{"compound": "indium monoarsenide (InAs)", "space_group": "Cmc2_1, No. 36", "method": "hybrid DFT (HSE06)", "calculated band gap Eg [eV]": 0.4, "experimental value": "InAs (F-43m): band gap 0.36 eV"}
{"compound": "La2As4O9", "space_group": "P-1, No. 2", "system": "Vac_{O}, most favourable growth environment for this defect, position 2i, (x, y, z) = (0.15, 0.6, 0.64)", "method": "r2SCAN with HSE06 band edges", "remark": "further charges may be stable", "defect formation energy at the valence band maximum (q = +2) [eV]": -2.43, "defect formation energy at the valence band maximum (q = +1) [eV]": -0.24, "defect formation energy at the valence band maximum (q = 0) [eV]": 1.79, "defect formation energy at the valence band maximum (q = -1) [eV]": 5.32, "defect formation energy at the valence band maximum (q = -2) [eV]": 8.97}
{"compound": "Cu2Ge2AsP3", "space_group": "C2, No. 5", "method": "DFT (r2SCAN)", "Cu 3d orbital occupancy per atom": 9.6, "normalized first moment of the occupied Cu 3d projected density of states about EF [eV]": -3.21, "Ge 4s orbital occupancy per atom": 1.3, "normalized first moment of the occupied Ge 4s projected density of states about EF [eV]": -9.55, "Ge 4p orbital occupancy per atom": 2.4, "As 4s orbital occupancy per atom": 1.7}
{"compound": "Sr2Zn2Sb2O", "space_group": "P6_3/mmc, No. 194", "method": "DFT (r2SCAN)", "electron effective mass m* [m_0]": 0.27}
{"compound": "Y3Ga", "space_group": "Immm, No. 71", "method": "DFT (r2SCAN)", "ε2^inter(0.5 eV)": 58, "ε2^inter(0.75 eV)": 44, "ε2^inter(1 eV)": 30, "ε2^inter(1.25 eV)": 21, "ε2^inter(1.5 eV)": 19, "ε2^inter(2 eV)": 19}
{"compound": "Mg2Cd3S5", "space_group": "R-3m, No. 166", "system": "-1% (10-10) biaxial strain", "method": "DFT (PBEsol)", "lowest ω_opt(Γ) (< 0 if imaginary) [1/cm]": 53.76}
{"compound": "Y3Ni4In4", "space_group": "Immm, No. 71", "method": "DFT (r2SCAN)", "wavelength of the dip in R(λ) [nm]": 600, "reflectance R(λ_dip) [%]": 53}
{"compound": "(100)-oriented RhCuSe4 surface", "space_group": "P2/m, No. 10", "system": "14.4-Å-thick slab", "method": "r2SCAN+SOC", "work function φ [eV]": 5.9}
{"compound": "Au2SeS", "space_group": "Cm", "method": "HSE06+SOC", "electrical conductivity divided by relaxation time (undoped, third-best conducting axis, 300 K) [×10¹⁸ per Ω m s]": 9.5e-06, "electrical conductivity divided by relaxation time (undoped, third-best conducting axis, 600 K) [×10¹⁸ per Ω m s]": 0.0084, "electrical conductivity divided by relaxation time (undoped, third-best conducting axis, 900 K) [×10¹⁸ per Ω m s]": 0.11}
{"compound": "CoSi2(111) [Fm-3m] on top of Na2PtO2(010) [Immm]", "method": "r2SCAN+rVV10 with HSE06 band edges", "remark": "this method failed a lab check: a barrier's change between two metals on one substrate", "n-type Schottky barrier [eV]": 1.45, "p-type Schottky barrier [eV]": 1.74}
{"compound": "C5H5BO4", "space_group": "P2_1/c, No. 14", "method": "r2SCAN+rVV10", "NN H–O separation [Å]": 0.98, "NN C–H separation [Å]": 1.08, "NN C–O separation [Å]": 1.23, "NN C–C separation [Å]": 1.35, "NN B–O separation [Å]": 1.36}
{"compound": "K3NaSn3Se8", "space_group": "P4/nbm, No. 125", "method": "r2SCAN+rVV10", "heat of formation [eV/atom]": -0.9}
{"compound": "Li2O", "space_group": "Pnma", "method": "DFT (PBEsol)", "lowest ω_opt(Γ) (< 0 if imaginary) [1/cm]": 157.5, "direction-averaged optical dielectric constant": 3.095, "mean long-wavelength refractive index": 1.759, "experimental value": "Li2O (Fm-3m): electronic permittivity 2.68 (infrared reflectivity); Li2O (antifluorite (C1), Fm-3m): refractive index 1.644 (at 589 nm)"}
{"compound": "SrCa2GeO", "space_group": "P4/mmm, No. 123", "method": "DFT (r2SCAN)", "ε2^inter(3 eV)": 11, "ε2^inter(5 eV)": 4.8}
{"compound": "(110)-oriented Mn3Ta2S8 surface", "space_group": "Pbam, No. 55", "system": "top layer Mn, then S, S and Ta", "method": "DFT (r2SCAN)", "work function φ [eV]": 5.0}
{"compound": "C15H8FNO2", "space_group": "P-1, No. 2", "method": "r2SCAN+rVV10", "N 2p orbital occupancy per atom": 3.6, "N 2p-band center vs. VBM (occupied states) [eV]": -6.05, "F 2p orbital occupancy per atom": 5.3, "F 2p-band center vs. VBM (occupied states) [eV]": -6.33}
{"compound": "CaFeP2O7", "space_group": "P-1, No. 2", "method": "r2SCAN+U", "Weiss temperature [K]": -15}
{"compound": "CrHfTaO6", "space_group": "P42nm", "method": "hybrid DFT (HSE06)", "calculated band gap Eg [eV]": 4.1}
{"compound": "Ba3Si4", "space_group": "P42/mnm", "method": "HSE06+SOC", "Seebeck coefficient at zero doping and 300 K with 1/τ(E) ∝ DOS(E) [μV/K]": -554, "Seebeck coefficient at zero doping and 600 K with 1/τ(E) ∝ DOS(E) [μV/K]": -304, "Seebeck coefficient at zero doping and 900 K with 1/τ(E) ∝ DOS(E) [μV/K]": -218}
{"compound": "MgLa3Y2", "space_group": "P4/mmm, No. 123", "method": "MACE-MPA-0 (machine-learned potential)", "lowest ω_opt(Γ) (< 0 if imaginary) [1/cm]": 50.19}
{"compound": "barium lutetium tantalate (Ba2LuTaO6)", "space_group": "Fm-3m, No. 225", "method": "DFT (r2SCAN)", "energy above the hull (EAH) [meV/atom]": 0.0, "crystal binding energy relative to isolated atoms [eV/atom]": 6.83, "ρ [g/cm³]": 8.19, "formation enthalpy with spin-orbit coupling [eV/atom]": -3.487}
{"compound": "Pm-3n Mo3Si(100) on Pnma GeS(001)", "method": "r2SCAN+rVV10 with HSE06 band edges", "remark": "this method failed a lab check: a barrier's change between two metals on one substrate", "n-type Schottky barrier [eV]": 1.34, "p-type Schottky barrier [eV]": 0.35}
{"compound": "Sr3BiN", "space_group": "Pm-3m", "system": "interstitial Bi, in the growth that favours it most", "method": "r2SCAN+rVV10 with HSE06 band edges", "defect formation energy at the valence band maximum (q = +1) [eV]": 4.06, "defect formation energy at the valence band maximum (q = -1) [eV]": 4.43}
{"compound": "ZrTiZn4", "space_group": "F-43m, No. 216", "method": "DFT (r2SCAN)", "heat of formation [eV/atom]": -0.3}